Calculated properties

compound & space group & system & experiment & theory & volume [Å³ per atom] \\
\hline
monoclinic ordered Rb1.5K0.5ZnSn & Pm & - & - & r2SCAN meta-GGA & 38.5 \\
Ag2Al2GeO6 & C2/m & - & - & r2SCAN meta-GGA & 11.9 \\
cubic B6 Co21 Zr2 & Fm-3m & - & volume = 10.26 Å³/atom (diffraction) & r2SCAN meta-GGA & 10.1 \\
monoclinic Ca3 Ge1 O8 Sr3 & C2/m & -1.5% biaxial strain in the (001) plane & - & PET-OMat-S+D3(BJ) (machine-learned potential) & 15.1 \\
C2H8ClNOGe & P-1 & - & - & rVV10 & 10.9 \\
RuCoAl & Cmcm & - & - & DFT-LDA & 12.2 \\
MAX-phase Zr2InN & - & +0.75% biaxial strain in the (0001) plane & - & r2SCAN meta-GGA & 17.6 \\
6H-PbI2 & - & - & volume = 41.84 Å³/atom (diffraction) & r²SCAN+rVV10 & 42.4 \\
Mo2PtRh & Cmmm & - & - & DFT-LDA & 14.4 \\
monoclinic As2 Bi1 Sb1 Sr4 Zn2 & Cm & - & - & DFT (PBEsol) & 29.6 \\
LaPtZn & P-6m2 & - & - & LAK & 23.6 \\
rhombohedral Bi2 S4 Sr1 & R-3m & - & - & MACE-MPA-0+D3(BJ) (machine-learned potential) & 26.3 \\